Within PBE, silver sulphide (Cmcm) is found to have a V/N of 22.6 Å³/atom. Measurements on Ag2S (P21/c) find a volume of 18.90 Å³/atom (diffraction).

Within r²SCAN, CsLiCl2 (P4/nmm) is found to have a V/N of 28.5 Å³/atom.

Pt5Cu4Sb (P-1) was studied in r²SCAN, where its V/N equals 14.5 Å³/atom.

NaAu3S2 (C2/m) (P = 1.5 GPa) was studied in PBE, where its V/N equals 23.0 Å³/atom.

Within r²SCAN, FeCuBe2 (P4/mmm) (spin-paired calculation) is found to have a V/N of 9.1 Å³/atom.

CsAsO2 (Pbcm) was studied in r²SCAN, where its V/N equals 22.7 Å³/atom.

Within PBEsol, magnesium sulphide (P6_3mc) is found to have a V/N of 22.5 Å³/atom. As measured, MgS (Fm-3m) has a volume of 17.61 Å³/atom (diffraction).

PdAg5CdIn (P4/mmm) was studied in r²SCAN, where its V/N equals 17.7 Å³/atom.

Within r2SCAN+rVV10, UMnSbN (P4/nmm) is found to have a V/N of 18.9 Å³/atom.

Within r2SCAN+rVV10, CsBaSb (P6_3/mmc) is found to have a V/N of 41.3 Å³/atom.

Within r²SCAN, hcp cadmium metal (remark: doubtful: it relaxed to a cell whose proportions differ from the given one's by over 8%) is found to have a V/N of 22.0 Å³/atom. When Cd (P63/mmc) is measured, the volume is 21.59 Å³/atom (diffraction).

Within PBEsol, Cs2HfI6 (Fm-3m) is found to have a V/N of 42.5 Å³/atom. When it is measured, the volume is 43.46 Å³/atom (diffraction).